First-principles data

r2SCAN+U+rVV10 predicts that vacancy-ordered double perovskite WCs₂Cl₆ has a volume of 29.5 A^3/atom. In experiments on it, the volume is 29.87 Å³/atom (293 K, diffraction).
r2SCAN+rVV10 predicts that BaK₂I₄ (#122) has a volume of 41.0 A^3/atom.